According to r2SCAN+rVV10, Ag3Br8Np in R-3m, rhombohedral has a ΔE_hull of 5 meV per atom, a cohesive energy Ec of 3.09 eV/atom, a DOS at the Fermi level of 0.60 per eV per atom, a band value of the electronic specific heat coefficient of 17.0 mJ/(mol K²), a theoretical density of 5.73 g/cc and a ΔHf (incl. SOC) of -0.892 eV/atom.

According to r2SCAN, harmonic, BiAl(BO3)2 in R-3 has an upper-to-lower edge frequency ratio of the lowest phonon band gap (r2SCAN, 1 if no gap) of 1.1, a phonon zero-point energy computed with the r2SCAN functional of 100.0 meV per atom and a vib. entropy (298 K, r2SCAN) of 151 J/(mol K).

At the PBEsol+DMFT at 600 K with a fixed double counting level, C2NTi3 in Immm, orthorhombic shows a share of the density of states projected onto magnetic ions at the poorer gap edge in dynamical mean-field theory (0 if there is no gap or a wide band sets it) of 0.00 % and an electronic heat capacity coefficient by DMFT of 3.876 mJ/(mol K²).

According to r2SCAN+rVV10, amorphous BCNH (atomic ratio B:C:N:H = 45:5:40:10, 2.497 g/cc) (remark: a learned potential made the glass) has a phonon entropy at 300 K of 0.729 k_B per atom and a zero point energy EZP of 162 meV per atom.

According to r2SCAN, ZrTa14Nb in Cmmm has a ΔE_hull of 48 meV per atom, a cohesive energy Ec of 7.68 eV/atom, a DOS at the Fermi level of 1.35 per eV per atom, a band value of the electronic specific heat coefficient of 51.0 mJ/(mol K²), a theoretical density of 15.43 g/cc and a ΔHf (incl. SOC) of 0.038 eV/atom.

According to PBEsol+DMFT, FeB-type manganese monoboride (MnB) (-1.5% uniaxial strain along [010]) has a γ of 16.460 mJ/(mol K²). Experiment gives unstrained MnB (Pnma) a Sommerfeld coefficient of 5.48 mJ/(mol K²).

According to r2SCAN+DMFT at 600 K with a fixed double counting, ZrMn4Si2 in P42/mnm has a share of the density of states projected onto magnetic ions at the poorer gap edge in dynamical mean-field theory (0 if there is no gap or a wide band sets it) of 0.00 % and an electronic heat capacity coefficient by DMFT of 30.8 mJ/(mol K²).

According to PBEsol, B20 cobalt monosilicide (CoSi) in P213, cubic has a lowest Γ-point phonon frequency excluding acoustic modes (imaginary reported as negative) of 202.8 1/cm, a mean linear thermal expansivity at 300 K of 8.270 10⁻⁶/K, a Gruneisen gamma at 300 K of 1.815, a Cp at 300 K of 42.68 J/(mol K) and an entropy at 298.15 K of 40.18 J/(mol K). In the lab, it shows a linear thermal expansion coefficient of 11.1 10⁻⁶/K (293 to 1073 K), a heat capacity of 43.6 J/(mol K) (298 K) and a standard entropy of 10.3 cal/(mol K) (single crystal, 298 K).

According to r2SCAN, MnIr6In5 in Cmmm has a ΔE_hull of 77 meV per atom, a cohesive energy Ec of 5.02 eV/atom, a DOS at the Fermi level of 0.19 per eV per atom, a band value of the electronic specific heat coefficient of 5.5 mJ/(mol K²), a theoretical density of 15.1 g/cc and a ΔHf (incl. SOC) of -0.163 eV/atom.

According to PBEsol+DMFT, AgBiNi3Pd3 in Amm2, orthorhombic has a γ of 50.048 mJ/(mol K²).

According to r2SCAN, HoPt2Si in Pnma, orthorhombic (remark: 4f levels left out) has a ΔE_hull of 0.0 meV per atom, a DOS at the Fermi level of 0.36 per eV per atom, a band value of the electronic specific heat coefficient of 3.36 mJ/(mol K²), a theoretical density of 14.06 g/cc and a ΔHf (incl. SOC) of -1.240 eV/atom.

According to r2SCAN, Zn-doped CuSn (Zn on 1/10 Sn sites) has a relative volume of formation of -3.55 %, a heat of formation (ΔH_form) of -0.0306 eV/atom and a ΔE vs. competing phases of 0.027 eV/atom.

At the r2SCAN+rVV10, quasi-harmonic to first order, at constant pressure, with the electrons' part, if any level, bismuth antimonide (BiSb) in R3m, rhombohedral shows a constant-pressure heat capacity Cp at 300 K computed with the r2SCAN functional of 49.6 J/(mol K).

According to PBEsol+DMFT, Ni2Ta in Fd-3m, cubic has a γ of 11.913 mJ/(mol K²).

At the r2SCAN level, Mg12Y in I4/mmm, tetragonal shows a ΔE_hull of 7 meV per atom, a cohesive energy Ec of 1.92 eV/atom, a DOS at the Fermi level of 0.38 per eV per atom, a band value of the electronic specific heat coefficient of 11.6 mJ/(mol K²) and a theoretical density of 2.06 g/cc.

According to PBEsol+DMFT, TaTiW6 in P4/mmm, tetragonal has a γ of 9.720 mJ/(mol K²).

According to PBEsol+DMFT at 600 K with a fixed double counting, paramagnetic, Fe4NaSb12 in Cm, monoclinic has a DMFT bandgap Eg in the PM phase of 0.0 eV, a DMFT mass enhancement of 2.28, an electronic specific heat coefficient γ per formula unit from dynamical mean-field theory of 82.7 mJ/(mol K²), a maximum DMFT instantaneous local moment √⟨m_z²⟩ of 2.04 Bohr magnetons and a maximum persistent local magnetic moment along one axis in the paramagnetic state (DMFT) of 1.31 Bohr magnetons. When Fe4NaSb12 (Im-3) is measured, the band gap is 0 eV (a metal, no gap) and the Sommerfeld coefficient is 145 mJ/(mol K²) (below 14 K, from the heat capacity, on a polycrystal).

According to r2SCAN, ordered Sr0.75Ca0.25 in I4/mmm, tetragonal has a ΔE_hull of 23 meV per atom, a cohesive energy Ec of 1.85 eV/atom, a DOS at the Fermi level of 0.84 per eV per atom, a band value of the electronic specific heat coefficient of 1.97 mJ/(mol K²) and a theoretical density of 2.36 g/cc.

According to r2SCAN+rVV10, Ag2BaCl8Sb in P-1, triclinic has a ΔE_hull of 100 meV per atom, a cohesive energy Ec of 3.12 eV/atom, a DOS at the Fermi level of 0.28 per eV per atom, a band value of the electronic specific heat coefficient of 8.0 mJ/(mol K²), a theoretical density of 3.77 g/cc and a ΔHf (incl. SOC) of -1.300 eV/atom.

At the r2SCAN+rVV10 level, LaInTe2 in Amm2 shows an entropy of lattice vibrations at 50 K of 33.6 J/(mol K), an entropy of lattice vibrations at 100 K of 83.2 J/(mol K), an entropy of lattice vibrations at 200 K of 146.4 J/(mol K), an entropy of lattice vibrations at 298 K of 185.2 J/(mol K), an entropy of lattice vibrations at 600 K of 254.0 J/(mol K) and an entropy of lattice vibrations at 1000 K of 304.8 J/(mol K).

According to r2SCAN+rVV10, amorphous La0.44Hf0.28Sr0.28Ox (remark: a learned potential made the glass) has a phonon entropy at 300 K of 3.07 k_B per atom and a zero point energy EZP of 52.7 meV per atom.

According to r2SCAN, Ca2Ga9Ni3 in C2/c, monoclinic has a ΔE_hull of 46 meV per atom, a cohesive energy Ec of 3.57 eV/atom, a DOS at the Fermi level of 0.17 per eV per atom, a band value of the electronic specific heat coefficient of 5.7 mJ/(mol K²) and a theoretical density of 6.65 g/cc.

According to r2SCAN+U, F5GaMn in C2/c, monoclinic has an entropy of lattice vibrations at 50 K of 15.4 J/(mol K), an entropy of lattice vibrations at 100 K of 51.8 J/(mol K), an entropy of lattice vibrations at 200 K of 121.8 J/(mol K), an entropy of lattice vibrations at 298 K of 176.4 J/(mol K), an entropy of lattice vibrations at 600 K of 287.0 J/(mol K) and an entropy of lattice vibrations at 1000 K of 373.8 J/(mol K).

At the PBEsol+DMFT level, Al2CuRh in Fm-3m, cubic shows a γ of 3.264 mJ/(mol K²).

According to r2SCAN, Ta3Mn in P4/mmm has a ΔE_hull of 51 meV per atom, a cohesive energy Ec of 6.79 eV/atom, a DOS at the Fermi level of 0.61 per eV per atom, a band value of the electronic specific heat coefficient of 5.72 mJ/(mol K²), a theoretical density of 15.36 g/cc and a ΔHf (incl. SOC) of -0.030 eV/atom.

At the PET-OMAD-S (machine-learned potential) level, N3Sc2Y in Pmmn, orthorhombic shows a lowest Γ-point phonon frequency excluding acoustic modes (imaginary reported as negative) of 127.9 1/cm, a mean linear thermal expansivity at 300 K of 8.836 10⁻⁶/K, a Gruneisen gamma at 300 K of 1.825, a Cp at 300 K of 119.82 J/(mol K) and an entropy at 298.15 K of 107.94 J/(mol K).

According to r2SCAN+U, FeMn2O5 in Cmcm, orthorhombic has a ΔE_hull of 54 meV per atom, a DOS at the Fermi level of 0.13 per eV per atom, a band value of the electronic specific heat coefficient of 2.40 mJ/(mol K²) and a theoretical density of 4.63 g/cc.

According to r2SCAN+rVV10, SrAg2SbCl8 in P2/m has a ΔE_hull of 79 meV per atom, a cohesive energy Ec of 3.10 eV/atom, a DOS at the Fermi level of 0.25 per eV per atom, a band value of the electronic specific heat coefficient of 7.1 mJ/(mol K²), a theoretical density of 3.68 g/cc and a ΔHf (incl. SOC) of -1.296 eV/atom.

According to PBEsol+DMFT, CoNiSi in Pnma, orthorhombic has a γ of 8.889 mJ/(mol K²).

According to r2SCAN, GeIn4S3 in I4/mmm, tetragonal has a ΔE_hull of 102 meV per atom, a cohesive energy Ec of 3.23 eV/atom, a DOS at the Fermi level of 0.24 per eV per atom, a band value of the electronic specific heat coefficient of 4.56 mJ/(mol K²) and a theoretical density of 5.89 g/cc.

At the a learned potential, harmonic, at constant volume, without any electrons' part, on a structure that the potential relaxed and DFT didn't level, Cu2S4Zn3 in Cm, monoclinic shows a constant-volume heat capacity CV at 298 K (MLIP, harmonic approximation) of 203.4 J/(mol K).

At the r2SCAN level, Al3Sb3Zr10 in P-62m, hexagonal shows a ΔE_hull of 29 meV per atom, a cohesive energy Ec of 5.36 eV/atom, a DOS at the Fermi level of 0.46 per eV per atom, a band value of the electronic specific heat coefficient of 17.1 mJ/(mol K²), a theoretical density of 6.50 g/cc and a ΔHf (incl. SOC) of -0.650 eV/atom.